1. Cs$_2$RbZrCl$_6$ (R-3m, No. 166): HSE06 sizes of the largest moments within atomic spheres (Zr) 0.56 μB
2. TaMoSe$_2$S$_2$ (P-6m2, No. 187): HSE06 sizes of the largest moments within atomic spheres (Ta) 0.35 μB
3. Fe$_4$SnP$_{12}$ (Im-3, No. 204): HSE06 sizes of the largest moments within atomic spheres (Fe) 1.09 μB
4. Ba$_2$Co(AsO$_4$)$_2$ (P-1, No. 2): HSE06 sizes of the largest moments within atomic spheres (Co) 2.61 μB
5. Li5PtO5 (C2/m): HSE06 sizes of the largest moments within atomic spheres (Pt) 0.39 μB, sizes of the largest moments within atomic spheres (O) 0.28 μB
6. Tl$_2$AgBr$_3$Cl (Amm2, No. 38): HSE06 sizes of the largest moments within atomic spheres (Ag) 0.31 μB, sizes of the largest moments within atomic spheres (Br) 0.14 μB, sizes of the largest moments within atomic spheres (Cl) 0.10 μB
7. PdAuF$_6$ (P2$_1$/c, No. 14): HSE06 sizes of the largest moments within atomic spheres (Au) 0.59 μB
8. CeOF (P4/nmm, No. 129): HSE06 sizes of the largest moments within atomic spheres (Ce) 0.94 μB
9. Cu3Mn3Te2O16 (Cm): HSE06 sizes of the largest moments within atomic spheres (Mn) 2.66 μB, sizes of the largest moments within atomic spheres (Cu) 1.04 μB, sizes of the largest moments within atomic spheres (O) 0.23 μB
10. EuMn2O5 (Pbam): HSE06 sizes of the largest moments within atomic spheres (Eu) 5.91 μB, sizes of the largest moments within atomic spheres (Mn) 3.27 μB
11. Ba$_2$PaWO$_6$ (Fm-3m, No. 225): HSE06 sizes of the largest moments within atomic spheres (W) 1.33 μB
12. Ag$_2$CoCl$_4$ (I-42m, No. 121): HSE06 sizes of the largest moments within atomic spheres (Co) 2.62 μB
13. KGaUCl6 (P-31c): HSE06 sizes of the largest moments within atomic spheres (U) 1.88 μB
14. LiCu2O2 (Pnma): HSE06 sizes of the largest moments within atomic spheres (Cu) 0.70 μB, sizes of the largest moments within atomic spheres (O) 0.15 μB [experiment: ordered moment 0.85 μB (orthorhombic, for Cu, NMR and neutron diffraction)]
15. BaCe2CuSe5 (I4/mcm): HSE06 (remark: HSE06 closes the semilocal gap, though in our runs on magnetic salts it nearly always widened so narrow a gap, so its electrons may have settled in another state) sizes of the largest moments within atomic spheres (Ce) 0.94 μB
16. CsZnVCl$_6$ (C2, No. 5): HSE06 sizes of the largest moments within atomic spheres (V) 1.75 μB
17. SrNb$_4$Se$_8$ (C2/m, No. 12): HSE06 sizes of the largest moments within atomic spheres (Nb) 0.46 μB
18. RbCo2RhCl8 (R-3): HSE06 sizes of the largest moments within atomic spheres (Co) 2.56 μB
19. SrNiF$_4$ (P2$_1$/c, No. 14): HSE06 sizes of the largest moments within atomic spheres (Ni) 1.75 μB
20. CuNi$_3$Se$_4$ (P-4m2, No. 115): HSE06 sizes of the largest moments within atomic spheres (Ni) 1.42 μB
21. FeNbO4 (Pna21): HSE06 sizes of the largest moments within atomic spheres (Fe) 3.95 μB
22. LaRhSb$_2$ (P4/nmm, No. 129): HSE06 sizes of the largest moments within atomic spheres (Rh) 0.45 μB
23. Na$_3$PaF$_7$ (Cm, No. 8): HSE06 sizes of the largest moments within atomic spheres (Pa) 0.78 μB
24. Sr2Rh3O8 (C2/m): HSE06 sizes of the largest moments within atomic spheres (Rh) 0.53 μB, sizes of the largest moments within atomic spheres (O) 0.19 μB